Formula; Space group; System; Method; Remark; Result; experimental value
rhombohedral AgBi₂SbS₆; R3, No. 146; -; r2SCAN+rVV10; -; "upper bound on the polarization switching barrier 177 meV/atom; polar double-well depth (upper bound) 177 meV/atom; energy difference ΔE (non-polar reference minus polar structure) 177 meV/atom"; -
Na6TlSb4; C2/c; -; r2SCAN+rVV10; -; "average Bader volume per Na atom 11.2 Å3; average Bader volume per Tl atom 31.1 Å3; average Bader volume per Sb atom 54.1 Å3"; -
Y3Rh3Ga; Cmcm; -; r2SCAN; -; "mean atoms-in-molecules (AIM) charge on Y 1.61 e; mean atoms-in-molecules (AIM) charge on Rh -1.60 e; mean atoms-in-molecules (AIM) charge on Ga -0.04 e"; -
CuTiS2; R3m; -; r2SCAN; -; "dip position in the reflection spectrum 500 nm; reflectance R(λ_dip) 27 %"; -
La2SnO5; Pnma; -; r2SCAN; -; "La 5d orbital occupancy per atom 1.1; La 5d-band center vs. VBM (occupied states) -1.83 eV; La 4f orbital occupancy per atom 0.2; La 4f-band center vs. VBM (occupied states) -0.86 eV; Sn 5s orbital occupancy per atom 0.7; Sn 5s-band center vs. VBM (occupied states) -5.83 eV"; -
trigonal Mg₆PdAu₂; P-3m1, No. 164; -; r2SCAN; -; "hyperbolic bandwidth 0.00 eV; mean interband ε″ (800–2500 nm) 30"; -
trigonal SrZn₂As₂; P-3m1, No. 164; -; r2SCAN+rVV10; -; ΔH_f -0.8 eV/atom; -
monoclinic ZnSeO₃·H₂O; P2₁/c, No. 14; -; r2SCAN and r2SCAN+rVV10; -; "ion-clamped dielectric constant 3.19; ionic contribution to the dielectric constant 3.84; index of refraction 1.78; birefringence 0.142; R (below E_g) 0.079; clamped-ion polarisability 8.65 Å³ per formula unit"; -
tetragonal LiZnPS₄ (lithium zinc thiophosphate); I-4, No. 82; -; EV93; -; theoretical bandgap 3.1 eV; band gap 3.38 eV (powder, optical gap)
CdI2-type iridium ditelluride; -; -; PBEsol+SOC; -; "λ_e-ph 0.69; relative contribution of the three lowest phonon branches to λ 62 %; superconducting critical temperature T_c 2.9 K; anisotropic superconducting transition temperature 2.9 K; McMillan T_c 3.2 K; Allen–Dynes T_c 3.3 K"; -
tetragonal AgYSn₂; P4/mmm, No. 123; -; PBEsol; doubtful; mean carrier speed at the Fermi energy 6.326 10⁵ m/s; -
HfZrO₄ (HZO); Cmmm, No. 65; for T = 600 K; r2SCAN; -; "κ_lat 9.1 W/(m K); monoisotopic lattice thermal conductivity 9.1 W/(m K); lattice thermal conductivity at a grain size of 100 nm 6.7 W/(m K); thermal diffusivity α (lattice only) 3.0 mm²/s; constant-volume volumetric heat capacity ρc_v 3.03 MJ/(m³ K); anharmonic linewidth/frequency (heat-capacity-weighted, %) 4.1"; -
tetragonal Ca₄ZnO₅; I4, No. 79; p-type conduction; HSE06+SOC; -; "maximum power factor per unit relaxation time (PF/τ) at 300 K 40 ×10¹⁰ W/(m K² s); maximum power factor per unit relaxation time (PF/τ) at 600 K 46 ×10¹⁰ W/(m K² s); maximum power factor per unit relaxation time (PF/τ) at 900 K 47 ×10¹⁰ W/(m K² s)"; -
hexagonal Hf₆PtIn₂; P-62m, No. 189; -; r2SCAN; -; product of resistivity and electron mean free path along the least favourable axis 56.1 ×10⁻¹⁶ Ω m²; -
orthorhombic Ce(AsO₄)F; Pnma, No. 62; -; r2SCAN+SOC; -; r²SCAN bandgap including SOC 1.74 eV; -
monoclinic HfO2; P21/c; La on Hf's site next to S on O's site; PBE0; "La_Hf–S_O(+5) may not be converged; the host may rearrange around La_Hf–S_O(+3); the host may rearrange around La_Hf–S_O(+5); a level of La_Hf–S_O may be missing"; ε(5+/3+) − E_v 1.53 eV; -